First-principles data

With optB88-vdW, we obtain for SnMoS₄ in #51 (under biaxial strain of +1.6% in the (010) plane) an electronic density of states near the Fermi level (within about 0.4 eV) of 0.371 states/eV per atom. With DFT (PBEsol), we obtain for Mg₃Pt₂Au in #123 an electronic density of states near the Fermi level (within about 0.4 eV) of 0.251 states/eV per atom. With MS-PBEl, we obtain for ScPd₅Te in #123 an electronic density of states near the Fermi level (within about 0.4 eV) of 0.371 states/eV per atom. Calculations on L10 PdFe with GAM (remark: not the ground state) yield an electronic density of states near the Fermi level (within about 0.4 eV) of 1.491 states/eV per atom, a largest local spin magnetic moment μ_spin of 3.328 μB, an E_MAE (easy axis > 0) of 0.197 meV per atom, a magnetocrystalline anisotropy energy density (positive for an easy axis) of 2.160 MJ/m³ and an orbital magnetic moment of the most magnetic element of 0.145 μB. In experiments on it, the ordered moment is 3.01 μB (for Fe, extrapolated from room temperature to 0 K, by neutron diffraction) and the magnetic anisotropy constant is 1.8 MJ/m³. With hybrid DFT (HSE06), we obtain for ZrTi₆Sn₄ in #12 an electronic density of states near the Fermi level (within about 0.4 eV) of 0.690 states/eV per atom. Calculations on black P with r2SCAN+D4+SOC yield an electronic density of states near the Fermi level (within about 0.4 eV) of 0.043 states/eV per atom. With DFT (PBEsol), we obtain for a neutral In-site vacancy (4-fold site) in Ba₂AgIn₃Sn₄ in #115 (30-atom supercell) an electronic density of states near the Fermi level (within about 0.4 eV) of 0.391 states/eV per atom. Calculations on TaSn₂S₄Se₂ in #12 with DFT-LDA yield an electronic density of states near the Fermi level (within about 0.4 eV) of 0.275 states/eV per atom.